crystal & space group & case & expt. & theory & remark & result \\
\hline
Cs$_{2}$GeSe$_{3}$ (11$\bar{1}$) & C2/m & top layer Cs, then Se, from the bulk band edges & - & r2SCAN+rVV10 & - & surface ionization energy 4.44 eV \\
MgRh$_{6}$Si$_{4}$ & P$\bar{6}$m2 & - & - & PET-MAD-S 1.6 (machine-learned potential) & - & formation energy -0.84 eV per atom \\
ZnGaCr4Se8 & F-43m & - & - & r²SCAN & - & states at the Fermi level 0.38 per eV per atom \\
amorphous SiO$_{2}$/largely crystalline HfO$_{2}$ stack with an Ga–Y oxide layer, 50% Ga and 50% Y & - & - & - & r²SCAN & a learned potential made the glass & threshold shift -0.249 V; added thickness 2.283 Å; energy per cation from its crystalline oxide 0.092 eV \\
Ba2AgSi3 & Fddd & Si vacancy, site 32h at 0.11 0.3 0.88 & - & r2SCAN with HSE06 band edges & further charges may be stable & unpaired electrons (charge +1) 1; unpaired electrons (charge 0) 0.00 \\
MgNiP & P4/nmm & - & - & r²SCAN & - & states at the Fermi level per eV per atom of its element (Ni 3d) 0.81; states at the Fermi level per eV per atom of its element (P 3p) 0.49 \\
Au2TiF6 & P-31m & - & - & MS2 & - & formation energy -1.91 eV per atom \\
β-gallium(III) oxide (100) & C2/m & top layer O, then GaO, from the bulk band edges & surface electron affinity 4 eV (single crystal, (100) face, photoemission spectroscopy) & r²SCAN & - & surface electron affinity 4.27 eV \\
SrMg$_{2}$Al$_{9}$ & R$\bar{3}$m & - & - & r²SCAN & - & width of hyperbolic range 0.00 eV; mean interband ε2 from 800 to 2500 nm 76 \\
Ca$_{2}$Pt$_{4}$InSi$_{3}$ & P$\bar{4}$m2 & - & - & r²SCAN & - & states at the Fermi level per eV per atom of its element (Ca 3d) 0.37; states at the Fermi level per eV per atom of its element (Pt 5d) 0.33; states at the Fermi level per eV per atom of its element (In 5s) 0.046; states at the Fermi level per eV per atom of its element (In 5p) 0.41; states at the Fermi level per eV per atom of its element (Si 3p) 0.45 \\
Ag$_{3}$TaTe$_{2}$Se$_{2}$ & Cmm2 & calculated at 300 K & - & r2SCAN+rVV10 & - & frequency below which heat is carried in 100 nm grains (50%) 23 cm-1; frequency below which heat is carried in 100 nm grains (90%) 47 cm-1 \\
BiSe2 & C2/m & N on Se's site, site 4i at 0.42 0 0.04 & - & r2SCAN+rVV10 with HSE06 band edges & - & zero phonon line (electron capture at charge 0) 0.50 eV; relaxation energy (electron capture at charge 0) 0.52 eV; mean phonon energy (electron capture at charge 0) 33 meV; lower bound on the Huang Rhys factor (electron capture at charge 0) 15.8; classical barrier to nonradiative capture (electron capture at charge 0) 0.00 eV \\
MnPa$_{2}$Se$_{6}$ & P2$_{1}$/c & - & - & r²SCAN & - & electrons per atom (filled shells, Mn 3d) 5.3; band centre from the valence band top (filled shells, Mn 3d) -3.53 eV; electrons per atom (filled shells, Pa 6d) 2.7; electrons per atom (filled shells, Pa 5f) 1.7; band centre from the valence band top (filled shells, Pa 5f) -2.01 eV; electrons per atom (filled shells, Se 4p) 4.4 \\
Na$_{3}$FeSc$_{2}$Ir$_{2}$O$_{9}$ & P$\bar{6}$m2 & - & - & r²SCAN & - & density 6.41 g/cm³; cohesive energy 5.35 eV/atom \\
CaAsP2 & P-1 & - & - & r²SCAN & - & states at the Fermi level 0.006 per eV per atom \\
HfFe$_{2}$B$_{4}$ & Immm & - & - & r²SCAN & the magnetic order is undecided & magnetic moment 0.71 μB per atom \\
Mn$_{2}$RuSi & F$\bar{4}$3m & (Mn_Ru + Ru_Mn) defect complex, charge: 0 & - & r²SCAN & - & energy to exchange two nearby atoms -0.14 eV \\
mullite-type NdMn$_{2}$O$_{5}$ & - & calculated at 300 K & - & r2SCAN+U & - & lattice thermal conductivity (a) 10 W/(m K); lattice thermal conductivity (b) 14 W/(m K); lattice thermal conductivity (c) 16 W/(m K) \\
CrNb$_{4}$S$_{8}$ & P6$_{3}$/mmc & - & ordered moment 1.5 μB (for Cr, 4.2 K) & r²SCAN & - & largest spin moment within a sphere 2.69 μB; best other order less best altermagnet -92 meV per magnetic atom \\
Ca$_{2}$TaPt$_{3}$Si$_{4}$ & P$\bar{4}$m2 & - & - & r²SCAN & - & shear modulus 46.2 GPa; Young's modulus 124 GPa; Poisson ratio 0.35; density 8.90 g/cm³; hydrostatic bulk modulus 135 GPa; universal anisotropy index 0.06 \\
amorphous 55.4HfO$_{2}$·35.9SrO·8.7La$_{2}$O$_{3}$ & - & - & - & r2SCAN+rVV10 & a learned potential made the glass & density 7.101 g/cm³; Young's modulus 84.412 GPa; mean coordination of the cations 6.239; mean bond length 2.314 Å; formation energy -3.597 eV/atom \\
BaBe$_{13}$ & Fm$\bar{3}$c & - & - & r²SCAN & - & unscreened plasma energy of free electrons 2.62 eV; lowest plasmon 14.68 eV; sunlight absorbed by an opaque piece 47 %; daylight through a 10 nm film 30 %; mean interband ε2 from 800 to 2500 nm 34 \\
manganese gallium selenide (MnGa$_{2}$Se$_{4}$) & P$\bar{4}$2m & - & - & r2SCAN+rVV10 & - & mean Bader charge (Mn) 1.11 e; mean Bader charge (Ga) 1.08 e; mean Bader charge (Se) -0.82 e \\
AlInN$_{2}$(010) [wurtzite (10-10)] covered by Li$_{3}$PO$_{4}$(101) & - & - & - & r2SCAN+rVV10 with HSE06 band edges & - & valence offset (film less substrate) -2.50 eV; conduction offset (film less substrate) 2.95 eV \\